Calculated properties

Dy2 Na1 O6 Ta1 (space group #146) by r²SCAN+rVV10 -> rigidity modulus 66 GPa, elastic modulus (E) 172 GPa
Ba1 Ga2 O7 Sb2 (space group #155), mobile electrons by HSE06 + SOC -> Seebeck coefficient at 600 K and a carrier concentration of 1e+18 cm⁻³ -668 μV K⁻¹, Seebeck coefficient at 600 K and a carrier concentration of 1e+19 cm⁻³ -470 μV K⁻¹, Seebeck coefficient at 600 K and a carrier concentration of 1e+20 cm⁻³ -272 μV K⁻¹, Seebeck coefficient at 600 K and a carrier concentration of 1e+21 cm⁻³ -83 μV K⁻¹
SrPdO2 (space group Cmcm) by r2SCAN -> mean atoms-in-molecules (AIM) charge on Sr 1.62 e, mean atoms-in-molecules (AIM) charge on Pd 0.66 e, mean atoms-in-molecules (AIM) charge on O -1.14 e
Os1 Si1 (space group #221) by r2SCAN -> ε″ (interband, 3 eV) 16, ε″ (interband, 5 eV) 10
Y2WO6 (space group P212121) by r2SCAN -> volume 13.0 Å3/atom; vs expt.: volume = 13.01 Å³/atom (diffraction)
Sr2Sn (space group Pnma) by r2SCAN -> mean longitudinal optical phonon energy 15 meV
C10H10CuN4O6 (space group #14) by r²SCAN+rVV10 -> E_VBM − E_VBM(opposite spin) 0.19 eV, E_CBM(opposite spin) − E_CBM 0.21 eV
2H-YCuO2, at p = 2.5 GPa by HSE06+BSE -> exciton binding energy (lowest direct state) 0.849 eV, BSE refractive index at 589 nm 2.370